{"compound": "LaCd2Ge2", "space_group": "P-3m1, no. 164", "method": "r2SCAN", "elastic stiffness coefficient c33 [GPa]": 96.03, "elastic stiffness coefficient c44 [GPa]": 17.72, "directionally averaged bare plasma frequency [eV]": 4.584, "intraband plasma energy for polarisation parallel to the basal plane [eV]": 4.540, "Drude ħω_p (c-axis component) [eV]": 4.669, "directionally averaged resistivity–mean free path product [10⁻¹⁶ Ω m²]": 16.12}
{"compound": "Li3Lu3Sn2Ge", "space_group": "P-62m, no. 189", "system": "spin-paired calculation", "method": "r2SCAN", "compression modulus [GPa]": 59}
{"compound": "L11 PtCu", "system": "(0001)-plane biaxial strain: +3%", "method": "r2SCAN", "wavenumber of the lowest-lying optical phonon at the Brillouin zone centre (negative if imaginary) [1/cm]": 119.9}
{"compound": "CsAgCl2", "space_group": "I4/mcm, no. 140", "method": "r2SCAN", "enthalpy of formation [eV atom⁻¹]": -1.45}
{"compound": "NaTaSeS", "space_group": "P3m1, no. 156", "method": "HSE06", "calculated energy band gap [eV]": 0.82}
{"compound": "NaCl-type scandium arsenide", "system": "+2.4% (001) biaxial strain, out-of-plane dimension fixed", "method": "r2SCAN", "room-temperature resistivity [uOhm cm]": 23.1, "observed": "unstrained ScAs (Fm-3m): resistivity = 219 μΩ cm (powder, 300 K, four-lead)"}
{"compound": "MgZnSSe", "space_group": "P3m1", "system": "-0.5% biaxial strain in the (0001) plane", "method": "PBEsol", "compression modulus [GPa]": 61}
{"compound": "ThNH", "space_group": "F-43m, no. 216", "method": "r2SCAN", "cell volume per atom [Å^3/atom]": 14.6}
{"compound": "BiSbTe3", "space_group": "P2/m", "system": "sheet, 1 layer", "method": "optB88-vdW", "remark": "doubtful: it includes the strain energy of another functional's geometry", "cleaving energy [J m⁻²]": 0.32}
{"compound": "RbO3Cl", "space_group": "R3m, no. 160", "system": "in the RbO3Br lattice", "method": "PBEsol", "elastic stiffness coefficient c33 [GPa]": 16.70, "elastic stiffness coefficient c44 [GPa]": 9.88, "VRH Poisson's ratio": 0.254, "vL (polycrystal) [km s⁻¹]": 2.909, "polycrystalline transverse sound velocity [km s⁻¹]": 1.670, "elastic Debye temperature θD [K]": 212.1}
{"compound": "VMoN2", "space_group": "Imm2", "method": "PBE", "enthalpy of formation [eV atom⁻¹]": -0.80}
{"compound": "KLiBe2As2", "space_group": "P-3m1, no. 164", "method": "r2SCAN+rVV10", "ρ_calc [g/cm3]": 3.18, "E_hull (compound itself excluded from the hull) [meV atom⁻¹]": 21, "cohesive energy [eV atom⁻¹]": 3.28}
{"compound": "Y4PtTe3", "space_group": "Pm-3m, no. 221", "method": "r2SCAN", "magnetization M [μB/atom]": 0.17}
{"compound": "SmCo2N2", "space_group": "I4/mmm, no. 139", "method": "PBEsol", "enthalpy of formation [eV atom⁻¹]": -0.38}
{"compound": "ZrLi", "space_group": "Pm-3m, no. 221", "system": "in the ZrRu lattice", "method": "PBE", "remark": "without LO-TO splitting", "highest Γ-point phonon frequency [1/cm]": 451}
{"compound": "Ba3ZrO5", "space_group": "P4/mmm, no. 123", "system": "O_i defect", "method": "PBE", "interstitial oxygen binding energy [eV]": 0.40, "excess volume of the cell with one added O atom over the pristine cell [Å3]": 9.6, "difference in total cell magnetic moment (with minus without one interstitial O atom) [Bohr magnetons]": 0.00}